We ran r²SCAN with HSE06's shift on amorphous Ga10Sb28Te62 (remark: a learned potential made the glass; this method failed a lab check: Tauc gap, between like materials) and found that its calculated optical band gap Eg from the Tauc plot is 0.678 eV.

We ran r²SCAN with HSE06 band edges on a N substitutional on Se in triclinic LiGeSe2 in P-1 (site multiplicity 2, Wyckoff letter i, coordinates 0.29, 0.78, 0.4) (remark: further charges may be stable) and found that its (0/−) level relative to the valence band maximum is 0.80 eV and its (0/−) level's depth below the conduction band minimum is 1.26 eV.

When Sb4O5Cl2 in P21/c is calculated with r²SCAN+rVV10 shifted to the HSE06 gap, the long-wavelength refractive index is 2.17, the ion-clamped dielectric constant is 4.69, the n(589 nm) is 2.26, the Δn(λ → ∞) is 0.097, the optical birefringence at 589 nm is 0.115 and the νd is 17.

We ran r²SCAN with HSE06 band edges on the Na interstitial in diamond cubic silicon (in the growth environment that most promotes this defect) and found that its formation energy (EF = Eg/2) is 1.61 eV.

When a film of Zr5Pb3 on 3C-SiC(110) is calculated with DFT (r2SCAN), the interfacial energy per unit area (γ_int) is 1.39 J m-2.

When tetragonal intermetallic ZrPd9Cu2 in P4/mmm is calculated with DFT (r2SCAN), the CIE L* is 81, the CIE a* is -2, the yellowness (b*) is 1 and the C*ab is 2.

We ran DFT (r2SCAN) on monoclinic LaCN2Br in P2_1/m (at a temperature of 600 K) and found that its frequency below which phonons contribute 50% of κL is 64 cm⁻¹ and its frequency below which phonons contribute 90% of κL is 143 cm⁻¹.

We ran vdW-DF-cx on RuO2 in Pa-3 and found that its isotropic shear modulus is 157 GPa, its polycrystalline elastic modulus E is 403 GPa, its orientation-averaged Poisson's ratio is 0.281, its elastic tensor component C11 is 493 GPa, its elastic tensor component C12 is 214 GPa and its elastic tensor component C13 is 214 GPa.

When La2Bi4O9 in C2 is calculated with DFT (r2SCAN), the calculated smallest direct band-gap energy Eg,dir is 2.07 eV.

We ran BEEF-vdW on tetragonal NaLaOSe in P4/nmm and found that its atomic volume is 21.9 Å³ per atom.

We ran DFT (r2SCAN) on V2CoIrSi2 in Pm and found that its elastic tensor component C11 is 351 GPa, its elastic tensor component C12 is 148 GPa, its elastic tensor component C13 is 137 GPa, its elastic tensor component C22 is 341 GPa, its elastic tensor component C23 is 135 GPa and its elastic tensor component C33 is 368 GPa.

We ran DFT (r2SCAN) on the monoclinic intermetallic MnIr5(001) surface in P2/m (outermost layer 2 Ir, subsurface MnIr) and found that its surface formation energy is 2.13 J m-2.

When Mn4NiIn5 in P4/mmm is calculated with DFT-PBEsol, the R(589 nm) is 51.35 %, the n(589 nm) is 2.591, the extinction coefficient at 589 nm is 2.900, the n(193 nm) is 1.004 and the extinction coefficient at 193 nm is 2.559.

When the Sc self-interstitial in cubic yttrium scandium oxide YSc3O6 in Ia-3 is calculated with r²SCAN with HSE06 band edges (remark: further charges may be stable), the number of unpaired electrons in the +3 charge state is 0.00, the number of unpaired electrons in the +2 charge state is 1, the number of unpaired electrons in the +1 charge state is 2, the number of unpaired electrons in the 0 charge state is 1 and the number of unpaired electrons in the -1 charge state is 0.00.

When monoclinic Ge2PtSe6 in C2/m is calculated with r²SCAN+rVV10, the formation energy from the elements is -0.31 eV per atom.

We ran DFT (r2SCAN) on CaCu3Sn2 in C2/m and found that its reflectance trough wavelength is 560 nm and its minimum reflectance of the dip is 44 %.

When monoclinic intermetallic La4IrSn2 in C2/m is calculated with DFT (r2SCAN), the resistivity–mean free path product along the worst axis is 30.7 ×10⁻¹⁶ Ω m².

When Ta10AgAu in C2/m is calculated with EAM (force field), the atomic volume is 18.2 Å³ per atom.

We ran r²SCAN+rVV10 with HSE06 band edges on KCl(100) (Fm-3m) on a Cu3AsS4(110) (Pmn2_1) substrate and found that its valence-band edge of KCl above that of Cu3AsS4 is -1.99 eV and its conduction-band edge of KCl above that of Cu3AsS4 is 3.63 eV.

We ran DFT (r2SCAN) on PmTa26C27 in P-3m1 and found that its modulus of rigidity is 221 GPa and its Young's modulus is 541 GPa.

We ran r²SCAN+rVV10 on La2GaSe in Cmcm and found that its shortest Ga–Ga distance is 2.69 Å and its closest La–Se contact distance is 3.01 Å.

We ran DFT (r2SCAN) on orthorhombic Te2SO4F6 in P2_12_12_1 and found that its bulk elastic modulus is 14 GPa.

When CsRbWF6 in P-31c is calculated with r²SCAN+U shifted to the HSE06 gap, the ordinary index no at 589 nm (E ⊥ c) is 1.48 and the index of refraction along c at a wavelength of 589 nm is 1.46.

When ZrO2 (P42/nmc) is measured, the volume is 11.16 Å³/atom (diffraction). When tetragonal zirconia (ZrO2) in P4_2/nmc is calculated with PET-MAD-S 1.6+D3(BJ) (machine-learned potential), the atomic volume is 11.2 Å³ per atom.